When WBe2 (Fd-3m) is calculated with PBEsol, the volume per atom is 10.3 Å^3/atom.
In experiments on unstrained Ti2Pd (I4/mmm), the volume is 16.00 Å³/atom (diffraction). We ran PBEsol on C11b Ti₂Pd (+1.5% (001) biaxial strain) and found that its volume per atom is 15.7 Å^3/atom.
When In₂AlGaP₄ (#115) (1/1 SL) is calculated with PBEsol, the volume per atom is 22.6 Å^3/atom.
We ran PBEsol on PtCu₂ (#71) and found that its volume per atom is 12.7 Å^3/atom.
In the lab, GaTeCl (Pnnm) shows a volume of 28.80 Å³/atom (diffraction). When GaTeCl (#29) is calculated with r²SCAN+D4, the volume per atom is 30.6 Å^3/atom.
In experiments on ZnSe (F-43m), the volume is 22.55 Å³/atom (diffraction). When zinc monoselenide (ZnSe) is calculated with PBE+SOC, the volume per atom is 24.3 Å^3/atom.
When Ba2MgWO6 (Fm-3m) is measured, the volume is 13.32 Å³/atom (diffraction). We ran r2SCAN on double perovskite Ba2MgWO6 (Fm-3m) and found that its volume per atom is 13.4 Å^3/atom.
We ran PBE on Pd₂GeSi (#31) and found that its volume per atom is 15.8 Å^3/atom.